Y2AlMoO6 in P21/c was studied in r2SCAN+U, where its G equals 93 GPa and its modulus of elasticity equals 241 GPa.
KPb(CO3)2 in C2/c was studied in DFT (r2SCAN), where its VLT (10 nm film) equals 87 %, its energy width ΔE of the hyperbolic window equals 0.64 eV and its mean imaginary dielectric constant ε₂ due to interband transitions at wavelengths of 800 to 2500 nm equals 1.5.
In the lab, RbErS2 (R-3m) shows a volume of 26.67 Å³/atom (293 K, diffraction). RbErS2 in R-3m was studied in DFT (PBEsol), where its cell volume per atom equals 26.1 Å3/atom.
Within DFT (r2SCAN), orthorhombic La₄In₃Ga in Pmm2 is found to have a La 5d projected DOS at the Fermi level (states/eV per La atom) of 0.70, a La 4f projected DOS at the Fermi level (states/eV per La atom) of 0.054, an In 5s projected DOS at the Fermi level (states/eV per In atom) of 0.010, an In 5p projected DOS at the Fermi level (states/eV per In atom) of 0.33, a Ga 4s projected DOS at the Fermi level (states/eV per Ga atom) of 0.009 and a Ga 4p projected DOS at the Fermi level (states/eV per Ga atom) of 0.31.
Within DFT (r2SCAN), hexagonal Hf₄GaSnN₂ in P6̄m2 is found to have a Hf 5d projected DOS at the Fermi level (states/eV per Hf atom) of 0.53, a Ga 4s projected DOS at the Fermi level (states/eV per Ga atom) of 0.022, a Ga 4p projected DOS at the Fermi level (states/eV per Ga atom) of 0.21, a Sn 5s projected DOS at the Fermi level (states/eV per Sn atom) of 0.043, a Sn 5p projected DOS at the Fermi level (states/eV per Sn atom) of 0.20 and a N 2p projected DOS at the Fermi level (states/eV per N atom) of 0.075.
Within r2SCAN+U+rVV10 shifted to the HSE06 gap, trigonal MoOF in P3m1 is found to have a direct-transition absorption onset at α = 1 × 10⁴ cm⁻¹ of 3.06 eV, a theoretical absorption onset relative to the band gap of 0.02 eV, a direct-transition absorption onset at α = 10 × 10⁴ cm⁻¹ of 3.14 eV, a direct absorption coefficient at 589 nm of 0.00 per μm and a photovoltaic efficiency limit of a 0.5 μm film from direct optical transitions of 3.9 %.
Experimentally, MnSe2 (Pa-3) has a bulk modulus of 56.1 GPa (powder, synchrotron X-ray diffraction in a diamond-anvil cell). pyrite-type MnSe₂ in Pa3̄ was studied in r2SCAN, Reuss's bound at 300 K, where its r2SCAN Reuss-averaged bulk modulus at 300 K equals 54.2 GPa.
Within DFT (r2SCAN), monoclinic Mg₂FeRuAs₂ in C2/m is found to have a per-atom electron population of the occupied As(4p) states of 4.3 and an As 4p-band center vs. E_F (occupied states) of -4.46 eV.
CB electrons in orthorhombic TlBr₂ in Pnna was studied in HSE06 + SOC, where its Seebeck coefficient (1e+18 cm⁻³ doping, 600 K) equals -542 uV/K, its Seebeck coefficient (1e+19 cm⁻³ doping, 600 K) equals -348 uV/K, its Seebeck coefficient (1e+20 cm⁻³ doping, 600 K) equals -180 uV/K and its Seebeck coefficient (1e+21 cm⁻³ doping, 600 K) equals -73 uV/K.
CB electrons in rhombohedral Cd₄TeS₃ in R3m was studied in r2SCAN + SOC (remark: The undoped crystal's own electrons and holes change the coefficient by 10 μV/K or more up to 10¹⁸ per cm³ at 300 K, up to 10¹⁹ at 600 K and up to 10¹⁹ at 900 K, and the second set's often at heavier doping and lower temperature too. Those values hang on the gap, and on giving electrons and holes the same relaxation time. r2SCAN usually makes a gap too narrow. HSE06 gives these bands a gap of 0.37 eV), where its Seebeck coefficient (1e+18 cm⁻³ doping, 900 K) equals -60 uV/K, its Seebeck coefficient (1e+19 cm⁻³ doping, 900 K) equals -90 uV/K and its Seebeck coefficient (1e+20 cm⁻³ doping, 900 K) equals -77 uV/K.
Within HSE06 + SOC, CB electrons in tetragonal BiCuOTe in P4/nmm is found to have a Seebeck coefficient (1e+18 cm⁻³ doping, 900 K) of -47 uV/K, a Seebeck coefficient (1e+19 cm⁻³ doping, 900 K) of -75 uV/K, a Seebeck coefficient (1e+20 cm⁻³ doping, 900 K) of -189 uV/K and a Seebeck coefficient (1e+21 cm⁻³ doping, 900 K) of -99 uV/K.
Within r2SCAN+rVV10, rhombohedral Na₃LiNp₃Se₈ in R3̄m is found to have a cohesive energy per atom of 4.26 eV per atom, a mass density of 5.94 g/cm^3 and a formation energy E_f calculated with spin–orbit coupling (SOC) of -1.495 eV per atom.